Within HSE06, Bi3O4I in P4/mmm is found to have a mean atomic volume of 19.1 Å3/atom.
Within r2SCAN, Mg7Sr3Ge4 in C2/m is found to have a mean Bader basin volume V_Bader of Sr of 20.6 Å^3, a mean Bader basin volume V_Bader of Mg of 12.5 Å^3 and a mean Bader basin volume V_Bader of Ge of 47.3 Å^3.
Cu3KRbCsAsP in R3m (2/2 SL) was studied in LDA (remark: doubtful), where its electron effective mass m* equals 0.55 m₀.
RuK4O4 in I4/m was studied in r2SCAN, where its Ru–O nearest-neighbor distance equals 1.90 angstrom and its K–O nearest-neighbor distance equals 2.56 angstrom.
AuAgPdBa in R3m was studied in r2SCAN, where its mean Bader basin volume V_Bader of Ba equals 28.6 Å^3, its mean Bader basin volume V_Bader of Pd equals 24.2 Å^3, its mean Bader basin volume V_Bader of Ag equals 23.2 Å^3 and its mean Bader basin volume V_Bader of Au equals 27.1 Å^3.
Within r2SCAN, InY4N3 in P63/mmc is found to have a Vzz(In) of -32.1 ×10²¹ V/m², an asymmetry parameter of the electric field gradient at In of 0.00, a magnitude of CQ(In) of 599 MHz and a max. NQR freq. (In) of 99.9 MHz.
HgCd7S7Se in R3m was studied in r2SCAN, where its unit-cell edge length a equals 4.186 angstrom, its cell parameter along the c axis equals 82.09 angstrom, its calculated density equals 5.162 g/cm³ and its avg. NN distance rNN equals 2.556 angstrom.
Ni6Ge2Sb in P-62m was studied in r2SCAN, where its worst-axis resistivity scaling figure of merit ρ0 × λ equals 17.0 ×10⁻¹⁶ Ω m².
Within r2SCAN, GaNbGe in Fdd2 is found to have a calculated density of 8.00 g/cm³, a formation energy with respect to competing phases of 26 meV/atom, a crystal binding energy relative to isolated atoms of 4.72 eV/atom and an electronic DOS g(EF) of 0.30 per eV per atom.
Within r²SCAN+rVV10, a film of Pd2Si (0001) on Sr (0001) is found to have a work of separation (WoS) of 2.09 J/m2, a shortest interatomic distance across the interface of 2.88 angstrom and a contact potential Vc of 1.86 eV.
Within r2SCAN, PrCuIn in P-62m is found to have an Eliashberg coupling constant λ of 0.43, a partial λ of the lowest three phonon branches relative to λ_tot of 28 %, a Tc (superconducting, no 4f moments) of 0.30 K, a superconducting critical temperature Tc in anisotropic theory with 4f magnetism ignored of 0.39 K, a McMillan estimate of Tc with the 4f electrons treated as non-magnetic of 0.35 K and an Allen–Dynes Tc neglecting 4f magnetic moments of 0.35 K.
Within r2SCAN, tetragonal In2S3 is found to have a frequency-pressure slope of the highest phonon mode of 8.5 cm-1/GPa, a Grüneisen parameter of the highest-frequency mode of 1.33, a minimum Grüneisen coefficient of vibrational modes with wavenumbers of at least 50 cm-1 of -0.1 and a bulk modulus B of 57 GPa. When it is measured, the bulk modulus is 63 GPa (powder, high-pressure X-ray diffraction).
Within r2SCAN, Sn3Ca2Sr5N2 in Cmmm is found to have a wavelength of the dip in reflectivity of 410 nm and a reflectivity at the dip of 36 %.
a-La0.7Ga0.3O1.5 on top of GaAs was studied in dielectric-dependent PBE0 (remark: a learned potential made the glass; this method failed its lab check), where its theoretical insulator band gap equals 5.306 eV.
rock-salt ZrN was studied in r2SCAN, where its calculated density equals 7.25 g/cm³, its crystal binding energy relative to isolated atoms equals 7.18 eV/atom and its electronic DOS g(EF) equals 0.325 per eV per atom. As measured, it has a density of 7.09 g/cm³ (fcc) and a cohesive energy of 335 kcal/mol, or 7.26 eV per atom.
MnMgAg2O4 in P2/m was studied in r²SCAN+U, where its single-crystal elastic constant C46 equals -0.1 GPa.